DFT results

DFT-PBEsol predicts that alpha-Ga (P = 5 GPa) has a lattice parameter a of 4.351 Å, a lattice constant c of 4.393 Å, a theoretical density of 6.509 g/cc, an average nearest-neighbor distance ⟨dNN⟩ of 2.425 Å, a shortest Ga nearest-neighbour distance of 2.425 Å and a longest Ga bond length in the first coordination shell of 2.694 Å. When Ga (A11, Cmce) is measured, a = 4.52 Å (293 K, on the paper's own axes). When Ga (face-centred orthorhombic, Cmce) at ambient pressure is measured, the density is 5.91 g/cm³ (293 K).
DFT-PBE gives tetragonal TaAgCo2 (P4/mmm, tetragonal) (remark: doubtful) a DOS near EF (about ±0.2 eV) of 0.172 states/eV per atom.
DFT-r2SCAN gives orthorhombic Hf3N4 (Pnma, orthorhombic) a calculated Eg of 1.37 eV. Measurements on Hf3N4 (I-43d) find a band gap of 2.05 eV (soft X-ray absorption and emission spectroscopy).
DFT-PBEsol gives BN (F-43m) (at 10 GPa) a shear modulus (VRH average) of 406.4 GPa, a Hill Young's modulus EH of 923.3 GPa, a C11 of 838.0 GPa, a C12 of 215.2 GPa and a C44 of 485.6 GPa. When BN (cubic (c-BN), F-43m) at ambient pressure is measured, the C11 is 820 GPa. When BN (cubic, F-43m) at ambient pressure is measured, the shear modulus is 409 GPa (isotropic average), the Young's modulus is 850 GPa (ceramic, 298 K), the C12 is 190 GPa (298 K) and the C44 is 480 GPa.
r2SCAN+U gives orthorhombic MnWO4 (Cmcm, orthorhombic) an E_form of -2.18 eV/atom. Measurements on MnWO4 (monoclinic, P2/c) find a formation enthalpy of -1305 kJ/mol (298 K).
DFT-PBE predicts that tetragonal ordered HgSe0.5S0.5 (P-4m2, tetragonal) has an enthalpy of mixing ΔH_mix from the F-43m end members HgS and HgSe of 4.969 meV per atom.
DFT-r2SCAN gives monoclinic KNa2BP2 (C2/m, monoclinic) an ion-clamped dielectric constant (r²SCAN) of 4.30.
DFT-r2SCAN predicts that tavorite LiFe(PO4)(OH) has a theoretical density of 3.32 g/cc, a decomposition energy (negative if stable) of -11 meV per atom and an atomisation energy per atom of 4.97 eV/atom. As measured, it has a density of 3.29 g/cm³ (tavorite, measured specific gravity).
PBE+D3(BJ) gives a nanosheet of alpha-SnO (3-layer-thick film) a cleavage energy of 0.57 J/m².
r2SCAN+rVV10 gives BaB2S4 (P4/nbm) a calculated Eg of 2.54 eV.
DFT-PBE gives marcasite-type OsP2 a calculated lowest direct bandgap of 1.058 eV.
DFT-r2SCAN gives hexagonal TmPt2Sn (P63/mmc, hexagonal) a mean atomic volume of 19.7 Å³ per atom.